| Compound | Space group | experiment | Method | Compression modulus [GPa] |
|---|---|---|---|---|
| Ir3YP | P4/nmm, No. 129 | - | r2SCAN | 224 |
| PdIrCa6Sr2 | Fm-3m, No. 225 | - | r2SCAN | 28 |
| In4AgCu | P4/mmm, No. 123 | - | PBEsol | 65 |
| Y2PS | R-3m, No. 166 | - | r2SCAN | 92 |
| KO3 | I4/mcm | - | r2SCAN | 22 |
| NbZrSi | P-62m, No. 189 | - | SevenNet-l3i5 (machine-learned potential) | 148 |
| V3C | Cmcm, No. 63 | - | r2SCAN | 259 |
| zinc-blende ZnS | F-43m | bulk modulus 77 GPa (zincblende) | r2SCAN | 79 |
| TiCrSe2 | P-3m1, No. 164 | - | r2SCAN | 74 |
| calcite-type iron carbonate | - | bulk modulus 117 GPa (calcite structure, powder, 300 K, high-pressure XRD) | AM05, Reuss's bound, as under hydrostatic pressure | 111 |
| TiZr2MgN | P4/mmm, No. 123 | - | r2SCAN | 135 |
| MnEuSbF | P4/nmm, No. 129 | - | r2SCAN | 50 |
| Al2Pt4ZrHf | P-6m2, No. 187 | - | r2SCAN | 196 |